Calculated properties

When TiAlCu2 [P4mm] is calculated with LDA, the volume is 13 Å³ per atom. As measured, TiAlCu2 (Fm-3m) has a volume of 13.66 Å³/atom (diffraction).

When monoclinic MoWO₆ [P2₁, no. 4] is calculated with r²SCAN+rVV10, the volume is 13 Å³ per atom.